evGW0@r2SCAN gives GaBN2 (space group P-4m2) a computed smallest direct gap of 5.070 eV.
LDA gives InSnTe3 (space group No. 162) (remark: doubtful: the gap is so narrow that the bands may be crossed or inverted) a computed smallest direct gap of 0.323 eV.
PBEsol predicts that TiGeO4 (space group No. 65) (uniaxial strain ∥ [001]: -0.75%) has a computed smallest direct gap of 1.239 eV.
HSE06 predicts that InGa3Al3As7 (space group No. 160) has a computed smallest direct gap of 1.238 eV.
HSE06 gives GeSiS4 (space group No. 82) a computed smallest direct gap of 3.894 eV.
DD-RSH-CAM predicts that LaGe2NbO8 (space group No. 119) has a computed smallest direct gap of 5.340 eV.
M11 predicts that YNaSn2S4 (space group No. 10) (lattice fixed to that of YAgSn2S4) has a computed smallest direct gap of 5.389 eV.
sX-LDA predicts that BeSnAs2 (space group No. 122) (lattice fixed to that of BeSnP2) has a computed smallest direct gap of 1.001 eV.
r2SCAN+D3(BJ) predicts that C21H12OTe2 (space group P2/c) (remark: doubtful: the cells may differ in a second way, such as a distortion that only some of them made, so their differences needn't come from the stated change) has a computed smallest direct gap of 0.831 eV.
HSE06 predicts that LaCu2BiS4 (space group No. 10) has a computed smallest direct gap of 1.478 eV.
HSE06+D3(BJ) predicts that ZrPtSSe3 (space group P3m1) (remark: doubtful: the gap is so narrow that the bands may be crossed or inverted) has a computed smallest direct gap of 0.972 eV.
vdW-DF-cx predicts that MgZn2S3 (space group I-4m2) has a computed smallest direct gap of 2.515 eV.
B1WC predicts that Ag2HgSiS3Se (space group No. 8) has a computed smallest direct gap of 1.488 eV.
As measured, unstrained PbO (P4/nmm) has a smallest direct gap of 2.84 eV (300 K, optical absorption). PBEsol predicts that PbO (space group Imm2) (+1.6% biaxial strain in the (001) plane) has a computed smallest direct gap of 1.279 eV.
In experiments on In0.25Ga0.75As (alloy, F-43m), the band gap is 1.18 eV (film, strained on GaAs, optical measurement). SCAN predicts that luzonite-type InGa3As4 has a computed smallest direct gap of 0.407 eV.
HSE06 gives Hf3ZrO8 (space group No. 215) a computed smallest direct gap of 6.041 eV.
PBE0 predicts that C2N4O4Se3 (space group No. 15) has a computed smallest direct gap of 2.771 eV.
DD-r2SCANH gives Ca4MgTe5 (space group No. 166) a computed smallest direct gap of 3.675 eV.
GLLB-SC predicts that Mg2HfZrN4 (space group P2/m) (+2% biaxial strain in the (001) plane, other dimensions held) has a computed smallest direct gap of 2.696 eV.
MN12-SX gives GaBNP (space group No. 156) (pressure: 8 GPa) a computed smallest direct gap of 1.427 eV.
LAK gives ScAgSSe (space group No. 160) a computed smallest direct gap of 2.288 eV.
LDA gives Mg2V2O7 (space group P-1) a computed smallest direct gap of 2.731 eV.
DD-RSH-CAM predicts that N4S5 (space group No. 4) has a computed smallest direct gap of 2.377 eV.
HSEsol gives MgY2O4 (space group No. 64) a computed smallest direct gap of 5.618 eV.
HLE16 predicts that FrGaSSe (space group No. 2) has a computed smallest direct gap of 3.572 eV.
HSE06+D3 predicts that SiH4 (space group No. 217) (ε_biax = -2.4% in the (111) plane) has a computed smallest direct gap of 8.253 eV.
HSE06 predicts that LuScO2S (space group No. 99) (lattice fixed to that of LaScO2S) has a computed smallest direct gap of 4.165 eV.
LDA gives Sr5CaO6 (space group No. 12) (ε_biax = -2% in the (010) plane) a computed smallest direct gap of 3.178 eV.
PBEsol predicts that CaBePH (space group No. 156) has a computed smallest direct gap of 1.911 eV.
rSCAN gives Ca2AgCuS2F2 (space group No. 115) (lattice fixed to that of Sr2AgCuS2F2) a computed smallest direct gap of 1.263 eV.
PBEsol predicts that InWN3 (space group No. 26) has a computed smallest direct gap of 1.071 eV.
DD-RSH-CAM predicts that KSnP (space group No. 160) has a computed smallest direct gap of 1.515 eV.